r2SCAN meta-GGA predicts that Al2AgY [No. 63] has an average volume per atom of 19.7 Å3/atom.
r2SCAN+rVV10 gives β-PtTi an average volume per atom of 15.7 Å3/atom. Experiment gives it a volume of 16.26 Å³/atom (diffraction).
mBEEF predicts that RuNbO4 [No. 65] has an average volume per atom of 11.2 Å3/atom.
r2SCAN meta-GGA predicts that NaGeSb [No. 186] has an average volume per atom of 27.8 Å3/atom.
r2SCAN+rVV10 gives ErO2H2Cl [No. 11] an average volume per atom of 11.3 Å3/atom. Experiment gives it a volume of 11.92 Å³/atom (140 K, diffraction).
r2SCAN meta-GGA gives IrSnTe [P21/c] (-1.5% biaxial strain in the (001) plane) an average volume per atom of 22.2 Å3/atom.
GGA-PBEsol gives A15 trichromium silicide ((001) plane strained biaxially by +2%) an average volume per atom of 11.5 Å3/atom. Experiment gives unstrained Cr3Si (Pm-3n) a volume of 11.81 Å³/atom (diffraction).
r2SCAN+rVV10 gives CuC4N10H10Br2 [No. 2] an average volume per atom of 10.5 Å3/atom. When it is measured, the volume is 11.06 Å³/atom (295 K, diffraction).